First-principles data

r2SCAN run on monoclinic Cu2SiS3 finished: average volume per atom = 17 Å³/atom
MS-PBEl run on Ca3Ga2O6 (space group I4/mmm) finished: average volume per atom = 13 Å³/atom
r2SCAN+U+rVV10 run on Co4Ta2O9 (space group P-3c1) finished: average volume per atom = 11 Å³/atom
r2SCAN run on NaLa(CO3)2 (space group Pmc21) finished: average volume per atom = 12 Å³/atom
r2SCAN+rVV10 run on KNbI3Cl3 (space group R3m) finished: average volume per atom = 39 Å³/atom
r2SCAN run on ZnHfMoO6 (space group P312) finished: average volume per atom = 11 Å³/atom
r2SCAN+U run on ZnFeF4 (space group P2/c) finished: average volume per atom = 12 Å³/atom
HSE06 run on SrCd2Sb2 (space group P-3m1) finished: average volume per atom = 31 Å³/atom; vs expt.: volume = 30.04 Å³/atom (diffraction)
rVV10 run on As4Te3 (space group R-3m), at 1.5 GPa finished: average volume per atom = 27 Å³/atom
r2SCAN run on ordered Hf0.75Zr0.25Sb0.5As0.5 (space group P-3m1) finished: average volume per atom = 22 Å³/atom
r2SCAN run on VPd5Cu2 (space group Pbam) finished: average volume per atom = 14 Å³/atom
AM05 run on Heusler Ni2MnSn (space group Fm-3m) finished: average volume per atom = 13 Å³/atom; vs expt.: volume = 13.91 Å³/atom (diffraction)
PBEsol run on PdSbSe (space group Pmn21) finished: average volume per atom = 22 Å³/atom; vs expt.: PdSbSe (P213): volume = 21.08 Å³/atom (diffraction)
PBEsol run on Pb4GeS2Se3 (space group R3m) finished: average volume per atom = 26 Å³/atom
r2SCAN run on ZrCuGe (space group Pnma) finished: average volume per atom = 16 Å³/atom
SevenNet-l3i5 (machine-learned potential) run on ZrOsSn (space group P-62m) finished: average volume per atom = 20 Å³/atom
r2SCAN+rVV10 run on Rb2YbI4 (space group I4/mmm) finished: average volume per atom = 47 Å³/atom
PBEsol run on Ba11Cd8Bi14 (space group C2/m) finished: average volume per atom = 35 Å³/atom
r2SCAN run on BaLa2Mg3 (space group P4/mmm) finished: average volume per atom = 35 Å³/atom
MACE-MPA-0 (machine-learned potential) run on Ca6HfS8 (space group Fm-3m) finished: average volume per atom = 24 Å³/atom
PBE0 run on K2BiOF5 (space group I4mm) finished: average volume per atom = 20 Å³/atom
PBEsol run on MgFePdPt (space group Pmmm), 2 + 2 superlattice finished: average volume per atom = 14 Å³/atom
PBEsol run on Sr2CoZnO2Se2 (space group P3m1), -1.5% uniaxial strain along [11-20] (remark: not the ground state) finished: average volume per atom = 20 Å³/atom
r2SCAN run on BaMgTaN3 (space group C2/c), no spin finished: average volume per atom = 15 Å³/atom
PBEsol run on Ru2Al (space group P-3m1) (remark: not the ground state) finished: average volume per atom = 14 Å³/atom
r2SCAN+rVV10 run on BaRuGe (space group P4/nmm) finished: average volume per atom = 25 Å³/atom
PBE0 run on CaHf4N6 (space group Cmcm) finished: average volume per atom = 13 Å³/atom
r2SCAN run on Cu6GaGe (space group P4/mmm) finished: average volume per atom = 12 Å³/atom
r2SCAN run on V6W5Al (space group Cmmm) finished: average volume per atom = 14 Å³/atom
r2SCAN+U run on SrCu4TiO(PO4)4 (space group P4212) finished: average volume per atom = 12 Å³/atom; vs expt.: volume = 11.76 Å³/atom (296 K, diffraction)
r2SCAN+rVV10 run on YThAsO2 (space group C2/m) finished: average volume per atom = 18 Å³/atom
r2SCAN run on MgPtCuIn (space group F-43m) finished: average volume per atom = 16 Å³/atom